Simulation summary

Calculations on electrons in Al2CTe [I-42d] with HSE06+SOC yield a thermoelectric power (TEP) at 600 K with doping of 1e+18 per cubic centimetre of -433 μV K⁻¹, a thermoelectric power (TEP) at 600 K with doping of 1e+19 per cubic centimetre of -241 μV K⁻¹ and a thermoelectric power (TEP) at 600 K with doping of 1e+20 per cubic centimetre of -88 μV K⁻¹.

With DFT (r2SCAN), we obtain for orthorhombic DyNiGe3 [Cmmm] a bulk resistivity times mean free path along the axis where the product is largest of 52.0 ×10⁻¹⁶ Ω m².

Calculations on Nb2Pt3 [I4/mmm] with DFT (r2SCAN) (remark: without LO-TO splitting) yield a top zone-centre optical mode of 220 cm⁻¹.

With r2SCAN+rVV10 with HSE06 band edges, we obtain for a silver(111) contact to 1L-HfSe2 (remark: this method failed a lab check: a barrier's change between two contacts, against spectra) an electron barrier height of 0.171 eV and a hole barrier height of 0.965 eV.

With r2SCAN+rVV10, we obtain for an orthorhombic nickel monosilicide (011)/cubic cobalt disilicide (111) stack a work of interfacial separation of 2.94 J m⁻², a shortest interatomic distance across the interface of 2.23 Å and a contact potential difference Φ(NiSi) − Φ(CoSi2) of -0.443 eV.

Calculations on Cs3CaZn2F9 [P-3m1] with DFT (r2SCAN) yield an E_form of -3.09 eV/atom.

With DFT-PBEsol, we obtain for rhombohedral HgBe3S3Te [R3m] an E_form of -0.70 eV/atom.

With r2SCAN+U, we obtain for monoclinic Li2CrV3O8 [C2/c] a main component V_zz of the EFG tensor at Li of 0.046 ×10²¹ V/m², an electric field gradient asymmetry η at the lithium nucleus of 0.71, a magnitude of the Li quadrupole coupling constant of 0.044 MHz, a highest Li NQR frequency of 0.024 MHz, a main component V_zz of the EFG tensor at Cr of 1.27 ×10²¹ V/m² and an electric field gradient asymmetry η at the chromium nucleus of 0.94.

Calculations on monoclinic YbNbO4 [C2/c] (T/K = 300) with DFT (r2SCAN) yield a phonon frequency at 50% of cumulative κ_lat (grain size 100 nm) of 84 cm⁻¹ and a phonon frequency at 90% of cumulative κ_lat (grain size 100 nm) of 367 cm⁻¹.

With DFT (r2SCAN), we obtain for InAl7N5AsP2 [Pm] (+2% uniaxial strain along [010]) a lowest optical phonon frequency at Γ (imaginary shown as negative) of 80.88 cm⁻¹.

With r2SCAN+U, we obtain for monoclinic Cs2Co2PaO6 [P21/m] a net spin magnetisation including spin-orbit coupling of 0.99 μB per formula unit.

Calculations on LiCaAlSi2 [I-4m2] with DFT (r2SCAN) yield an interband contribution to ε_2 at 0.5 eV of 22, an interband contribution to ε_2 at 0.75 eV of 9.5, an interband contribution to ε_2 at 1 eV of 7.4, an interband contribution to ε_2 at 1.25 eV of 8.4, an interband contribution to ε_2 at 1.5 eV of 11 and an interband contribution to ε_2 at 2 eV of 20.

Calculations on Li2ZnSiSe4 [Pc] with r2SCAN shifted to the HSE06 gap yield a refractive index along c* at a wavelength of 589 nm of 2.34, a refractive index n_b at 589 nm of 2.37 and a refractive index along the a axis at 589 nm of 2.37.

Calculations on positive charge carriers (holes) in ilmenite-type TlSbO3 [R-3] with r2SCAN+SOC yield a thermoelectric power (TEP) at 300 K with doping of 1e+18 per cubic centimetre of 471 μV K⁻¹, a thermoelectric power (TEP) at 300 K with doping of 1e+19 per cubic centimetre of 277 μV K⁻¹, a thermoelectric power (TEP) at 300 K with doping of 1e+20 per cubic centimetre of 110 μV K⁻¹ and a thermoelectric power (TEP) at 300 K with doping of 1e+21 per cubic centimetre of 51 μV K⁻¹.

With DFT (r2SCAN), we obtain for monoclinic Li2ErTmS4 [P2/m] (remark: 4f levels left out) a calculated direct band gap of 2.44 eV.

Calculations on monoclinic La4Ag2S [C2/m] with DFT (r2SCAN) yield a C46 of 4.8 GPa.

Calculations on tetragonal HfTi4N5 [I4/mmm] with TM (remark: doubtful: it includes the strain energy of another functional's geometry) yield an E_form of -1.83 eV/atom.

Calculations on monoclinic BaMgVF7 [P21/c] with r2SCAN+U yield an E above hull of 8 meV atom⁻¹ and a density of 4.39 g cm⁻³.

Calculations on trigonal CaIr2P2 [P3221] with DFT (r2SCAN) yield an E above hull of 0.0 meV atom⁻¹, an energy of cohesion of 5.65 eV/atom, a density of 9.06 g cm⁻³ and a formation enthalpy with spin-orbit coupling of -1.004 eV/atom.

Calculations on Be [P63/mmc] with PBE+D3 yield a rigidity modulus μ of the isotropic aggregate of 174 GPa, an aggregate Young's modulus of 365 GPa, a Poisson's ratio of a randomly oriented polycrystal of 0.0458, a stiffness matrix element C11 of 344 GPa, a stiffness matrix element C12 of 32.8 GPa and a stiffness matrix element C13 of 7.3 GPa. When it is measured, the shear modulus is 136 GPa (hcp), the Young's modulus is 300 GPa (hcp, 293 K), the Poisson's ratio is 0.08, the C11 is 288.8 GPa (hcp, single crystal, 298 K), the C12 is 26.7 GPa (single crystal, 298 K, adiabatic) and the C13 is 14 GPa (hcp, single crystal, 298 K).

Calculations on monoclinic Ta3NbSn [C2/c] with DFT (r2SCAN) yield a main component V_zz of the EFG tensor at Nb of -1.20 ×10²¹ V/m², an electric field gradient asymmetry η at the niobium nucleus of 0.20, a magnitude of the Nb quadrupole coupling constant of 9.32 MHz and a highest Nb NQR frequency of 1.55 MHz.

With r2SCAN+rVV10 with HSE06 band edges, we obtain for chlorine substituting for sulfur (Cl_S) in orthorhombic GeAsS [Pnna] (remark: further charges may be stable) a 0–0 transition energy for hole capture starting from charge state -1 of 1.62 eV, a relaxation energy E_rel (hole capture, initial charge -1) of 0.36 eV, a mean phonon energy of the q → q + 1 hole-capture transition with q = -1 of 21 meV, a lower bound to the Huang-Rhys S factor for hole capture at a centre in charge state -1 of 17.4, a classical energy barrier for hole capture by multiphonon emission at charge -1 of 1.11 eV and a luminescence band maximum for radiative capture of a hole by the defect with charge -1 of 1.26 eV.

With DFT (r2SCAN), we obtain for tetragonal Zr2MnFe [P4/mmm] an E_form of 0.00 eV/atom.

Calculations on YAB (YAl3B4O12) [R32] (pressure: 8 GPa) with DFT (r2SCAN) yield a mean atomic volume of 8.7 Å3/atom. In the lab, YAl3B4O12 (R32) at ambient pressure shows a volume of 9.02 Å³/atom (diffraction).

With HSE06+SOC, we obtain for positive charge carriers (holes) in rhombohedral BiSiSe3 [R-3] a maximum power factor divided by relaxation time at 300 K of 3.2 ×10¹⁰ W/(m K² s), a maximum power factor divided by relaxation time at 600 K of 11 ×10¹⁰ W/(m K² s) and a maximum power factor divided by relaxation time at 900 K of 22 ×10¹⁰ W/(m K² s).

Calculations on Pr3Fe5O12 garnet with DFT (r2SCAN) yield a T_C without 4f moments of 594 K, a MFA critical temperature neglecting the 4f magnetic moments of 936 K, a Curie–Weiss temperature excluding 4f moments of -1030 K, a magnon energy bandwidth of 145 meV, a D_sw of 898 meV Å² and an exchange constant A of 7.0 pJ/m.

Calculations on monoclinic PdNiSn [P21/m] with DFT (LDA) yield a near-Fermi-level density of states (DOS, window half-width ≈ 0.2 eV) of 0.397 states/eV per atom.

With r2SCAN+rVV10, we obtain for cubic Rb2CuInCl6 [Fm-3m] an electron DOS effective mass of 0.27 mₑ, a N_c at 300 K of 3.6e+18 per cm³, a CB1–CB2 separation of 4.02 eV, an effective mass of holes of 1.3 mₑ, a m_dh* of 6.9 mₑ and a VB effective density of states at 300 K of 4.5e+20 per cm³.

With HSE06+SOC, we obtain for electrons in La2MoO6 [I-42m] a maximum power factor divided by relaxation time at 300 K of 19 ×10¹⁰ W/(m K² s), a maximum power factor divided by relaxation time at 600 K of 25 ×10¹⁰ W/(m K² s) and a maximum power factor divided by relaxation time at 900 K of 25 ×10¹⁰ W/(m K² s).

With PET-OMAD-S (machine-learned potential), we obtain for orthorhombic Cs2CaTe2 [Ibam] a lowest optical phonon frequency at Γ (imaginary shown as negative) of 30.33 cm⁻¹.

With DFT (r2SCAN), we obtain for tetragonal Ru3GaGe2 [P4/mmm] an ω_p of 6.24 eV, a v_F,rms of 9.07 ×10⁵ m/s, a bulk resistivity × electron mean free path of 11.8 ×10⁻¹⁶ Ω m², a lowest Drude plasma frequency of 5.69 eV, a maximum plasma frequency of 6.49 eV and a product of resistivity and electron mean free path along the most favourable axis of 10.9 ×10⁻¹⁶ Ω m².

Calculations on orthorhombic CdPt3O6 [Cmmm] with DFT (r2SCAN) yield a shear modulus of elasticity of 77.1 GPa, a Young's modulus (Y) of 207 GPa, a negative ratio of transverse to axial strain of 0.34, a density of 11.2 g cm⁻³, a bulk modulus (K) of 218 GPa and a universal anisotropy index (5G_V/G_R + K_V/K_R − 6) of 0.83.